Computed values

| compound | symmetry | system | method | remark | computed bandgap energy [eV] | lab value |
|---|---|---|---|---|---|---|
| Al2CuLiS4 | I-4, #82 | - | HSE06 | - | 3.62 | - |
| MgS | P6_3/mmc, #194 | lattice fixed to that of MgSe | r2SCAN0 | - | 4.71 | - |
| RhMnNi2Se8 | C2/m | - | vdW-DF2 | not the ground state | 0.00 | - |
| GaAu4Hf | - | (100) film, film thickness ca. 7 Å, Miller indices {110} in the underlying tetragonal lattice, Pd substitution at the outermost Au positions | HSE06 | - | 0.00 | - |
| V4Sr4O11 | Cmmm, #65 | - | HSE06 | - | 0.46 | - |
| ThSr2Si2O8 | R-3m, #166 | - | HSE06 | - | 6.37 | - |
| Fe3ZnSb12 | R-3 | - | HSE06 | - | 0.00 | - |
| Sr5Ti2N6 | C2/c | - | r2SCAN | - | 2.04 | - |
| SiSeS | P4/mbm, #127 | - | HSE06 | - | 0.00 | - |
| GeSi4C5 | Imm2, #44 | - | DD-RSH-CAM with spin-orbit coupling | - | 2.37 | - |
| NbTaMg4N6 | Cm, #8 | biaxial ε_∥ = +2.4%, (100) plane | r2SCANh | - | 3.91 | - |
| NpSe2Br2 | C2/m, #12 | - | r2SCAN+rVV10 | - | 0.78 | - |
| Mg2Pd3Si | R-3m | - | HSE06 | - | 0.00 | - |
| TlCu7Al6O14 | R-3 | - | r2SCAN | - | 1.56 | - |
| Sn2ZrS3Se3 | P3m1, #156 | lattice fixed to that of ZrPt2S3Se3 | evGW0@r2SCAN | - | 0.62 | - |
| Sn8PtCu | C222, #21 | - | HISS | - | 0.00 | - |
| CuAg3 | - | (0001) film, thickness of about 9 Å, with substitution of the outermost Ag by Au | PBEsol+D3 | - | 0.00 | - |
| AlCuAg2S4 | I-4, #82 | - | HSE06 | - | 0.00 | - |
| CuBa2Br6 | P2_1/c, #14 | - | HSE06 | - | 2.07 | - |
| MgCaLiSiN3 | C2/m, #12 | - | HSE06 | - | 4.19 | MgCaLiSiN3 (C2/m): band gap 4.6 eV (powder, doped, UV/vis reflectance edge) |
| InCeOSe2 | P4/nmm, #129 | - | HSE06 | - | 0.00 | - |
| Np3K4S8 | R-3m, #166 | - | r2SCAN+rVV10 | - | 1.17 | - |
| Ba2SiO3CN2 | P-62m, #189 | - | PBE0 | - | 5.26 | - |
| Tl3AsSe3 | R3m | - | GW (G₀W₀@PBE) | - | 1.23 | band gap 1.3 eV |
| C14H11NO3 | P21 | - | HSE06 | - | 3.61 | - |
| SrKRbH4 | I4mm, #107 | - | r2SCAN+rVV10 | - | 3.42 | - |
| MnBaAs | P4/nmm, #129 | lattice fixed to that of BaMnP | r2SCAN | - | 0.00 | - |
| ZnRh2Ni | P4/mmm, #123 | - | r2SCAN | - | 0.00 | - |
| ReMo11La12ON35 | P1, #1 | - | HSEsol | - | 1.11 | - |
| SnScAuTe3 | Cmcm, #63 | - | HSE06 | - | 0.00 | - |
| calcite-type AlBO3 | R-3c | - | HSE06 | - | 7.95 | - |
| BaNi2SbAs | P4/nmm | - | HSE06 | - | 0.00 | - |